We ran r2SCANh on germanium selenide (GeSe) [Pmn2_1] and found that its theoretical energy band gap is 1.15 eV. Measurements on GeSe (Pnma) find a band gap of 1.08 eV (powder, optical reflectance).